Calculated properties

When zinc-blende CdTe (space group #216) (+2% biaxial strain parallel to (001)) is calculated with GGA-PBEsol, the bulk modulus is 39 GPa. In the lab, CdTe (zincblende, F-43m) shows a bulk modulus of 42 GPa (powder, high-pressure XRD).
When tetragonal PtAuZn2 (space group #139) is calculated with GGA-PBE, the bulk modulus is 147 GPa.
We ran PET-OMat-S (machine-learned potential) on cubic Sn2SiO4 (space group #227) and found that its bulk modulus is 121 GPa.
When monoclinic RuP4 (space group #15) is calculated with GGA-PBE, the bulk modulus is 146 GPa.